DFT results

Crystal  Symmetry  Case  experiment  Method  Result
FeGd₂MgO₆  R3̄  -  -  PBEsol, harmonic  phonon entropy at 298 K calculated with the PBEsol functional 212 J/(mol K); lowest phonon frequency at cell-doubling q-points (PBEsol, negative if imaginary) 51 1/cm; PBEsol maximum zone-center phonon frequency without the nonanalytic term 713 1/cm; average phonon wavenumber in GGA-PBEsol 341 1/cm; zero-point vibrational energy calculated with PBEsol 63.4 meV atom⁻¹; ratio of upper to lower edge frequency of the lowest phonon band gap (PBEsol, 1 if no gap) 1.13
CuFe₂Li₇O₁₀  C2  -  -  PET-OMat, harmonic, at constant volume, on a structure that the potential relaxed and DFT didn't  harmonic vibrational heat capacity at T = 298 K using a machine-learning force field (MLFF) 394 J/(mol K)
Tb3CuGeO7  P63  -  -  a learned potential, harmonic, at constant volume, on a structure that the potential relaxed and DFT didn't  harmonic vibrational heat capacity at T = 298 K using a machine-learning force field (MLFF) 239 J/(mol K)
AsBeLi  P4/nmm  -  -  r2SCAN, harmonic  r2SCAN phonon entropy S_ph(298 K) 68.4 J/(mol K); minimum r2SCAN phonon frequency at cell-doubling zone-boundary points (negative if imaginary) 61 1/cm; maximum Γ-point phonon frequency ω_max (r²SCAN, no non-analytic term correction) 570 1/cm; average phonon frequency ⟨ω⟩ calculated with r2SCAN 278 1/cm; r2SCAN zero-point vibrational energy 51.8 meV atom⁻¹; max. imag. phonon freq. (r2SCAN, listed as negative, 0 if none) 0 1/cm
Li₅P₆Pt₆  Im3̄m  -  -  a learned potential, quasi-harmonic to first order, at constant pressure, on a structure that the potential relaxed and DFT didn't  heat capacity at constant pressure at 300 K by a learned potential 384 J/(mol K)
MgSSeZn  P3m1  -  -  PET-OMAD-S (machine-learned potential)  entropy (298.15 K) 128.28 J/(mol K)
rock-salt NZr  -  -  heat capacity 40.44 J/(mol K) (298.15 K)  PBEsol, harmonic, at constant volume  vibrational heat capacity at 298 K from PBEsol harmonic phonon calculations 39.2 J/(mol K)
matlockite-type FIPb  -  -  -  GGA-PBEsol  lowest q = 0 optical phonon frequency ν_opt (minus sign if imaginary) 40.37 1/cm; coefficient of linear expansion at room temperature averaged over the three principal axes 25.22 ×10⁻⁶ K⁻¹; Grüneisen γ(300 K) 0.697; Cp (300 K) 73.71 J/(mol K); entropy (298.15 K) 138.63 J/(mol K)
MgZnTe2  P3m1  -  -  GGA-PBEsol  lowest q = 0 optical phonon frequency ν_opt (minus sign if imaginary) 35.07 1/cm; coefficient of linear expansion at room temperature averaged over the three principal axes 5.649 ×10⁻⁶ K⁻¹; linear thermal expansion coefficient perpendicular to the c axis at room temperature 7.527 ×10⁻⁶ K⁻¹; c-axis coefficient of thermal expansion (CTE) at room temperature 1.891 ×10⁻⁶ K⁻¹; Grüneisen γ(300 K) 0.551; Cp (300 K) 95.24 J/(mol K)
GaN₂Sc  R3̄m  -  -  PET-OMAD-S (machine-learned potential)  lowest q = 0 optical phonon frequency ν_opt (minus sign if imaginary) 147.0 1/cm; coefficient of linear expansion at room temperature averaged over the three principal axes 9.118 ×10⁻⁶ K⁻¹; linear thermal expansion coefficient perpendicular to the c axis at room temperature 9.956 ×10⁻⁶ K⁻¹; c-axis coefficient of thermal expansion (CTE) at room temperature 7.443 ×10⁻⁶ K⁻¹; Grüneisen γ(300 K) 1.903; Cp (300 K) 78.88 J/(mol K)
Os  P6₃/mmc  at 3 GPa  Os (P63/mmc) at ambient pressure: linear thermal expansion coefficient 5.1 10⁻⁶/K (298 K), Grüneisen parameter 2.1 (295 K, Grüneisen's first rule); Os (hcp, P63/mmc) at ambient pressure: linear thermal expansion coefficient 4.9 10⁻⁶/K (in the basal plane); Os (hexagonal, P63/mmc) at ambient pressure: linear thermal expansion coefficient 5.8 10⁻⁶/K (along c, 298 K), heat capacity 24.7 J/(mol K) (298 K)  GGA-PBEsol  lowest q = 0 optical phonon frequency ν_opt (minus sign if imaginary) 170.2 1/cm; coefficient of linear expansion at room temperature averaged over the three principal axes 4.502 ×10⁻⁶ K⁻¹; linear thermal expansion coefficient perpendicular to the c axis at room temperature 4.026 ×10⁻⁶ K⁻¹; c-axis coefficient of thermal expansion (CTE) at room temperature 5.454 ×10⁻⁶ K⁻¹; Grüneisen γ(300 K) 2.103; Cp (300 K) 24.14 J/(mol K)
chalcopyrite CaGeN₂  -  -  -  r2SCAN, quasi-harmonic to first order, at constant pressure, with the electrons' part, if any  r2SCAN-calculated heat capacity Cp at room temperature 75.2 J/(mol K)
CoGe₂Sm  Cmcm  -  -  r2SCAN, harmonic, at constant volume  harmonic heat capacity C_V at 298 K (r2SCAN) 94.0 J/(mol K)
alpha-Ti  P63/mmc  -  linear thermal expansion coefficient 8.6 10⁻⁶/K (α, 293 K), Grüneisen parameter 1.09 (zero-pressure value), heat capacity 6 cal/(mol K) (298 K), standard entropy 30.72 J/(mol K) (298 K)  PET-OMAD-S (machine-learned potential)  lowest q = 0 optical phonon frequency ν_opt (minus sign if imaginary) 135.8 1/cm; coefficient of linear expansion at room temperature averaged over the three principal axes 3.939 ×10⁻⁶ K⁻¹; Grüneisen γ(300 K) 0.555; Cp (300 K) 23.33 J/(mol K); entropy (298.15 K) 30.18 J/(mol K)
BF₄Li  Cmcm  -  -  a learned potential, harmonic, on a structure that the potential relaxed and DFT didn't  ZPE (MLIP) 83.5 meV atom⁻¹; vibrational entropy at 298 K from a machine-learning potential 121.2 J/(mol K)
Cu3Au-type InSc₃  -  -  -  PET-OMAD-S (machine-learned potential)  lowest q = 0 optical phonon frequency ν_opt (minus sign if imaginary) 144.8 1/cm; coefficient of linear expansion at room temperature averaged over the three principal axes 21.20 ×10⁻⁶ K⁻¹; Grüneisen γ(300 K) 2.081; Cp (300 K) 99.20 J/(mol K); entropy (298.15 K) 140.68 J/(mol K)
Nd2MgPtO6  P21/c  -  -  r2SCAN, quasi-harmonic to first order, at constant pressure, with the electrons' part, if any  r2SCAN-calculated heat capacity Cp at room temperature 198 J/(mol K)
Bi2O2S  P-3m1  -  -  PET-OMAD-S (machine-learned potential)  lowest q = 0 optical phonon frequency ν_opt (minus sign if imaginary) 67.54 1/cm; coefficient of linear expansion at room temperature averaged over the three principal axes 16.96 ×10⁻⁶ K⁻¹; linear thermal expansion coefficient perpendicular to the c axis at room temperature 19.22 ×10⁻⁶ K⁻¹; c-axis coefficient of thermal expansion (CTE) at room temperature 12.44 ×10⁻⁶ K⁻¹; Grüneisen γ(300 K) 2.478; Cp (300 K) 118.25 J/(mol K)
AlN₂Sc  P4/mmm  -  -  PET-OMAD-S (machine-learned potential)  lowest q = 0 optical phonon frequency ν_opt (minus sign if imaginary) 191.3 1/cm; coefficient of linear expansion at room temperature averaged over the three principal axes 13.78 ×10⁻⁶ K⁻¹; linear thermal expansion coefficient perpendicular to the c axis at room temperature 12.11 ×10⁻⁶ K⁻¹; c-axis coefficient of thermal expansion (CTE) at room temperature 17.10 ×10⁻⁶ K⁻¹; Grüneisen γ(300 K) 2.744; Cp (300 K) 76.76 J/(mol K)
C15 CaNi2  Fd-3m  -  -  GGA-PBEsol  lowest q = 0 optical phonon frequency ν_opt (minus sign if imaginary) 154.3 1/cm; coefficient of linear expansion at room temperature averaged over the three principal axes 13.48 ×10⁻⁶ K⁻¹; Grüneisen γ(300 K) 1.553; Cp (300 K) 73.32 J/(mol K); entropy (298.15 K) 94.17 J/(mol K)
antifluorite Na₂Se  -  -  -  GGA-PBEsol  lowest q = 0 optical phonon frequency ν_opt (minus sign if imaginary) 158.5 1/cm; coefficient of linear expansion at room temperature averaged over the three principal axes 27.23 ×10⁻⁶ K⁻¹; Grüneisen γ(300 K) 1.346; Cp (300 K) 74.25 J/(mol K); entropy (298.15 K) 111.54 J/(mol K)
H₂KPd  P4/mmm  -  -  PBEsol, harmonic  ratio of upper to lower edge frequency of the lowest phonon band gap (PBEsol, 1 if no gap) 2.75; zero-point vibrational energy calculated with PBEsol 94.1 meV atom⁻¹; phonon entropy at 298 K calculated with the PBEsol functional 87.6 J/(mol K)
Cu3Au-type Ir₃Nb  -  -  -  PET-OMAD-S (machine-learned potential)  lowest q = 0 optical phonon frequency ν_opt (minus sign if imaginary) 136.4 1/cm; coefficient of linear expansion at room temperature averaged over the three principal axes 6.045 ×10⁻⁶ K⁻¹; Grüneisen γ(300 K) 2.045; Cp (300 K) 96.24 J/(mol K); entropy (298.15 K) 135.36 J/(mol K)
alpha-alane (AlH₃)  -  at 1.5 GPa  AlH3 (R-3c) at ambient pressure: standard entropy 30 J/(mol K) (298.15 K, evaluated compilation)  LDA  entropy (298.15 K) 30.004 J/(mol K)